Computed values

Within PBE0@PBE, cubic ZnSe (space group F4̄3m) (at the lattice parameters of ZnS) is found to have a computed bandgap of 3.85 eV. In experiments on unstrained ZnSe (phase not stated), the band gap is 2.82 eV (direct, low temperature). tetragonal NbRu₂Al (space group P4/mmm) was studied in LDA, where its min. optical phonon freq. at Γ (imag. as negative) equals 155.2 cm-1. LiSc4Se5 (space group I4/m) was studied in r2SCAN+rVV10, where its net spin moment equals 0.00 μB per atom. wurtzite AlN (space group P63mc) (-1.2% biaxial strain in the (0001) plane) was studied in MEAM (force field), where its V/N equals 10.3 Å³ per atom. As measured, unstrained AlN (P63mc) has a volume of 10.43 Å³/atom (diffraction).